Computed values

[GGA-PBEsol] Ir₂LaSn₂ in I4/mmm, No. 139: electron-phonon resistivity at 300 K along the direction of highest conductivity = 18.69 μΩ-cm, resistivity anisotropy ρ_max/ρ_min = 3.10, electrical resistivity of a square nanowire 8 nm wide at 300 K = 28.5 μΩ-cm
[r2SCAN meta-GGA] Co₂LaSi₃ in Cmcm, No. 63: B0 = 153 GPa
[GGA-PBEsol] cubic K₃Sb: softest optical mode frequency at q = 0 (negative if unstable) = 63.63 cm⁻¹
[PBEsol with the coupling to phonons] LuIn3 in Pm-3m: electronic specific heat coefficient γ = 6.73 mJ/(mol K²)
[HSE06 with spin-orbit coupling] KCu3Te2 in C2/m: theoretical energy gap = 1.27 eV
[r2SCAN meta-GGA] BeF₄Ge in P2₁, No. 4: maximum thickness-mode coupling k_t² for longitudinal bulk acoustic waves = 9.5 %, maximum longitudinal piezoelectric strain coefficient = 18.3 pC/N, maximum longitudinal piezoelectric stress coefficient = 0.64 C m⁻², maximum effective transverse piezoelectric coefficient e31,f = 0.36 C m⁻², maximum longitudinal piezoelectric voltage coefficient = 217.0 mV m/N, (e31,f²/ε)_max = 3.1 GPa
[PET-OMAD-S (machine-learned potential)] C₂Ca in I4/mmm, No. 139, +0.8% (100) biaxial strain: average volume per atom = 15.6 Å^3/atom; vs measured: unstrained C2Ca (P-1): volume 16.32 Å³/atom (diffraction)
[GGA-PBE] w-InN, -3% (0001) biaxial strain: strain energy = 23.71 meV per atom, mean in-plane normal stress in the tension-positive convention = -7.929 GPa